Ca₆ZnIn₅ [Cmmm] | r2SCAN | C11 80.0 GPa | C12 2.6 GPa | C13 30.1 GPa | C22 80.8 GPa | C23 29.3 GPa | C33 53.8 GPa
Cr2GaC MAX phase [P63/mmc] | r2SCAN | D(E) averaged from about 0.2 eV below to about 0.2 eV above E_F 0.722 states/eV per atom
ZnAu₂SiTe₄ [I-42m] | r²SCAN+rVV10 | density of states at the Fermi energy 0.005 per eV per atom
AcBeGeH [P3m1] | r2SCAN | magnitude of e²qQ/h at the H site 0.032 MHz | highest H NQR frequency 0.024 MHz
YCd₃ [Cmcm] | r2SCAN | intraband plasma frequency 4.64 eV | root-mean-square Fermi velocity 6.51 ×10⁵ m/s | product of resistivity and mean free path 15.8 ×10⁻¹⁶ Ω m² | lowest free-carrier plasma energy 3.99 eV | largest principal value of ω_p 5.30 eV | resistivity scaling figure of merit ρλ for the best axis 11.9 ×10⁻¹⁶ Ω m²
RbK2VF6 [P21/c] | HSE06 | calculated smallest direct band-gap energy E_g,dir 3.75 eV
C14H19NO3S [P-1] | r²SCAN+rVV10 | E_form -0.22 eV/atom
MgS [R3m] | r2SCAN | max. phonon frequency 434 cm^-1 | highest LO phonon frequency at Γ 434 cm^-1 | average phonon frequency 249 cm^-1 | first-moment Debye temperature 478 K | maximum phonon gap 15 cm^-1 | ZPE 46.3 meV/atom; vs measured: MgS (NaCl type, Fm-3m): zone-centre LO phonon = 430 cm⁻¹
TiNb₃In₂C₂ [P3m1] | r2SCAN | mean Bader effective charge Q_B of Ti 1.49 e | mean Bader effective charge Q_B of Nb 1.19 e | mean Bader effective charge Q_B of In -0.60 e | mean Bader effective charge Q_B of C -1.94 e
glassy Al–La–Hf–O (17.8 at.% Al, 14.7 at.% La, 6.2 at.% Hf and 61.2 at.% O) | r²SCAN+rVV10 (remark: a learned potential made the glass; this method failed its lab check; its conductivities tend to be low) | thermal conductivity at 100 K from Allen-Feldman theory 0.369 W m⁻¹ K⁻¹ | thermal conductivity at 150 K from Allen-Feldman theory 0.518 W m⁻¹ K⁻¹ | thermal conductivity at 200 K from Allen-Feldman theory 0.627 W m⁻¹ K⁻¹ | thermal conductivity at 250 K from Allen-Feldman theory 0.705 W m⁻¹ K⁻¹ | thermal conductivity at 400 K from Allen-Feldman theory 0.832 W m⁻¹ K⁻¹ | thermal conductivity at 500 K from Allen-Feldman theory 0.871 W m⁻¹ K⁻¹
Ac₂Be₂SiO₇ [P-42₁m] | r2SCAN | nearest-neighbour bond length d(Be–O) 1.57 Å | nearest-neighbour bond length d(Si–O) 1.65 Å | nearest-neighbour bond length d(Ac–O) 2.43 Å
Rb₂NaTlBr₆ [P2₁/c] | r²SCAN+rVV10 | energy above hull (E_hull) 6 meV/atom | atomization energy per atom 2.82 eV/atom | calculated density 4.40 g/cc | formation enthalpy with spin-orbit coupling -1.410 eV/atom
CeCu₅Sn [Pnma] | r2SCAN | density of states at the Fermi energy 0.39 per eV per atom
ordered Cd₀.₇₅Zn₀.₂₅Se [P-43m], zinc self-interstitial | a hydrogen-like model (on r²SCAN+rVV10's band mass) (remark: a hydrogen-like estimate) | DD-RSH-CAM donor transition level below the conduction band minimum 0.02 eV | deepest defect level from the nearest band edge (DD-RSH-CAM) 0.07 eV
ErPdSb [F-43m] | PBEsol | compression modulus 103 GPa
Ag₂CdGeTeSe₃ [Cm] | r²SCAN+rVV10 | nearest-neighbour bond length d(Ge–Se) 2.37 Å | nearest-neighbour bond length d(Ge–Te) 2.59 Å | nearest-neighbour bond length d(Ag–Se) 2.60 Å | nearest-neighbour bond length d(Cd–Se) 2.68 Å
Ca₂BiF₂ [I4/mmm] | r2SCAN | ⟨V_Bader⟩(Ca) 13.1 Å³ | ⟨V_Bader⟩(Bi) 47.7 Å³ | ⟨V_Bader⟩(F) 13.7 Å³
HgIBr [Cmc21] | r²SCAN+rVV10 shifted to the HSE06 gap | static index of refraction (electronic only) 2.20 | electronic part of the relative permittivity (ε_el) 4.82 | refractive index at a wavelength of 589 nm 2.31 | birefringence in the long-wavelength limit 0.295 | birefringence (λ = 589 nm) 0.346 | Abbe number 13
AgAuInAlTe₄ [I-4] | HSE06 | calculated energy gap 1.05 eV
BaC₆ [P6₃/mmc] | r2SCAN | calculated density 4.07 g/cc | decomposition energy ΔE_d (compound minus competing phases) -27 meV/atom | atomization energy per atom 6.96 eV/atom | D(E_F) 0.21 per eV per atom
Mg₃In₂Sn [P4/mmm], recoil-free γ-ray resonance absorption by tin-119 | r2SCAN | chemical isomer shift of tin relative to SnO₂ or CaSnO₃ 2.44 mm/s | Sn quadrupole splitting 0.78 mm/s | EFG tensor eigenvalue V_zz for Sn -9.45 ×10²¹ V/m² | asymmetry parameter of the electric field gradient at Sn 0.00
PdPtTeO6 [P-31c] | r²SCAN shifted to the HSE06 gap | calculated onset–gap separation (E_onset − E_gap) 0.02 eV | absorption threshold for vertical transitions at α = 10 μm⁻¹ 2.86 eV | direct-transition absorption coefficient α(589 nm) 0.00 per μm | maximum theoretical PV efficiency for a 0.5-micrometer-thick absorber (direct absorption only) 9.1 %
BaZn₅ [Cmcm], neutral zinc-site vacancy, at (0.19, 0.77, 0.25), Wyckoff 8g, in the Zn-rich regime | r2SCAN | unrelaxed E_form 1.16 eV
Sc₃InS₆ [C2/c] | r²SCAN+rVV10 | mean atomic volume 21.4 Å^3/atom
LaOSe [Cmce], T = 300 K | r2SCAN | median phonon group velocity (heat-carrying modes, minimum-κ direction) 1.9 km/s | τ_median of heat carriers along the axis of smallest κ 15 ps
InAsSe3S [P1] | r²SCAN+rVV10 | compression modulus 23 GPa
Ba₄BiScTi₄O₁₅ [Cmmm] | r²SCAN shifted to the HSE06 gap | absorption threshold for vertical transitions at α = 1 μm⁻¹ 3.69 eV | calculated onset–gap separation (E_onset − E_gap) 0.24 eV | absorption threshold for vertical transitions at α = 10 μm⁻¹ 3.98 eV | direct-transition absorption coefficient α(589 nm) 0.00 per μm | maximum theoretical PV efficiency for a 0.5-micrometer-thick absorber (direct absorption only) 0.6 %
CsLiNpS₃ [Cmcm] | HSE06 | calculated smallest direct band-gap energy E_g,dir 2.69 eV
L12-ordered CoPt₃ | B3LYP | spin moment of cobalt 2.44 Bohr magnetons | spin moment of platinum 0.41 Bohr magnetons; vs measured: ordered moment = 1.64 μB (L1_2 ordered, for Co, bulk, chemically ordered, polarized neutron scattering), ordered moment = 0.26 μB (for Pt, polarized neutron diffraction)
TlVI3 [C2/c] | r²SCAN+U+rVV10 | DOS-weighted average of E − E_VBM over occupied I 5p states -2.20 eV
LiV3O8 [P21/m] | PBE+D3 | E_form -2.30 eV/atom
Sn₆SbTe₃S₂ [C2/m], recoil-free γ-ray resonance absorption by tin-119 | r²SCAN+rVV10 | ⟨δ⟩ relative to CaSnO₃ or SnO₂ 3.35 mm/s